Computed values

Cu₅Sc₅O₁₃ (#1), (100) surface, O-terminated, with Sc beneath, from the bulk band edges | r2SCAN | surface electron affinity 6.1 eV
chalcopyrite copper indium sulfide, point defect Tl_In, 10% Tl doping | HISS | theoretical largest gap near EF 1.756 eV | theoretical HOMO-LUMO gap 1.756 eV [expt.: undoped CuInS2 (chalcopyrite, I-42d): band gap = 1.53 eV (single crystal, 300 K, spectroscopic ellipsometry)]
YPdSn (#189) | r2SCAN | ωp 3.02 eV | RMS Fermi velocity 4.72 ×10⁵ m/s | interconnect figure of merit ρλ 26.1 ×10⁻¹⁶ Ω m² | min. plasma freq. 2.56 eV | Drude plasma energy (maximum over directions) 3.77 eV | resistivity × MFP along the best axis 16.3 ×10⁻¹⁶ Ω m²
amorphous Al₀.₆₄Si₀.₂₆Sr₀.₁O₁.₅₈ | r²SCAN+rVV10 (remark: a learned potential made the glass) | density ρ 3.005 g cm⁻³ | elastic modulus 105.141 GPa | cation coordination number (mean) 4.584 | average bond distance 1.886 Å | formation energy E_f -3.170 eV/atom
full-Heusler Co₂FeGe | r2SCAN | unscreened Drude plasma energy 5.92 eV | lowest-energy plasmon 1.22 eV | width of the transparent window on the high-energy side of the plasmon 0.08 eV | solar absorptance αs (opaque) 42 % | visible light transmittance of a 10 nm film 13 % | absorptive part ε2 of the interband dielectric function averaged from 800 to 2500 nm 3.3
ScAu₅ (#123) | PBEsol | intrinsic resistivity at 300 K 13 μΩ-cm
calcium thiosilicate (#70) | r2SCAN | heat of formation -1.7 eV/atom
silver thiophosphate (#31), conduction-band electrons | r²SCAN with spin–orbit coupling | thermoelectric power at 900 K and a carrier density of 1e+18 cm⁻³ -467 μV/K | thermoelectric power at 900 K and a carrier density of 1e+19 cm⁻³ -273 μV/K | thermoelectric power at 900 K and a carrier density of 1e+20 cm⁻³ -116 μV/K
monoclinic manganese metagermanate | r²SCAN+U | modulus of rigidity (G) 50.7 GPa | Young's modulus E 133 GPa | ν 0.31 | density ρ 4.89 g cm⁻³ | inverse volume compressibility 110 GPa | universal anisotropic index 0.44 [expt.: MnGeO3 (orthopyroxene, Pbca): density = 4.777 g/cm³ (calculated from lattice constants, X-ray diffraction)]
amorphous bismuth zirconium tantalum oxide (Zr/(Bi+Zr+Ta) = 0.23, Ta/(Bi+Zr+Ta) = 0.22) | r²SCAN+rVV10 (remark: a learned potential made the glass; this method failed its lab check; its conductivities tend to be low) | Allen–Feldman (AF) thermal conductivity at T = 300 K 0.599 W/m·K | 300 K thermal diffusivity 0.277 mm²/s
Mg₆ZnBi (#38) | r2SCAN | ratio of absorption cross-section to particle volume for a small sphere suspended in water at wavelengths of 400 to 700 nm 7.6 μm²/μm³ | ratio of absorption cross-section to particle volume for a small sphere suspended in water at wavelengths of 700 to 1350 nm 2.2 μm²/μm³
Zn₂HfTiN₄ (#7) | HSE06, on the structure from r²SCAN, of the electrons alone, at long wavelengths | refractive index n (HSE06) 2.768 | optical birefringence from the HSE06 hybrid functional 0.326